| compound | cell volume, measured |
|---|---|
| Ho4GaSbS9 (Aea2, 120 atoms per cell, 293 K, diffraction) | 2577 Å³, or 21.48 Å³ per atom |